Computed values

compound; space group; functional; formation enthalpy [eV per atom]; measured
orthorhombic BaIrIn2; Cmcm; MACE-MPA-0 (machine-learned potential); -0.4; -
rhombohedral ZrNi9Zn2; R-3m; DFT (r2SCAN); -0.1; -
monoclinic Ba3In7Sn4; C2/m; DFT (r2SCAN); -0.5; -
C14 HfAl2; P6_3/mmc; r2SCAN+rVV10; -0.5; -
monoclinic La3In2Ga4; C2/m; DFT (r2SCAN); -0.7; -
monoclinic Ti2Mo4Ga3C3; C2/c; DFT (r2SCAN); -0.4; -
monoclinic HfSe2IBr; C2; BEEF-vdW; -1.1; -
hexagonal SrAu5; P6/mmm; DFT (PBEsol); -0.4; -
GdSn22SbO48; Cm; DFT (r2SCAN); -1.9; -
Cs3ThNp2Se6; C2/m; r2SCAN+rVV10; -1.8; -
rhombohedral BaPdCuSi; R3m; PET-MAD-S 1.6 (machine-learned potential); -0.5; -
CaPt3; Pm-3m; DFT (r2SCAN); -0.6; -
MnBi; P4/mmm; DFT (r2SCAN); 0.2; MnBi (P63/mmc): formation enthalpy -19.7 kJ/mol
tetragonal LaPtGe2Si; I4mm; hybrid DFT (HSE06); -0.9; -
triclinic C13H13Cl2CuN3OS; P-1; r2SCAN+rVV10; -0.2; -
monoclinic Cs2U2O6BrCl; Pm; DFT (PBEsol); -2.7; -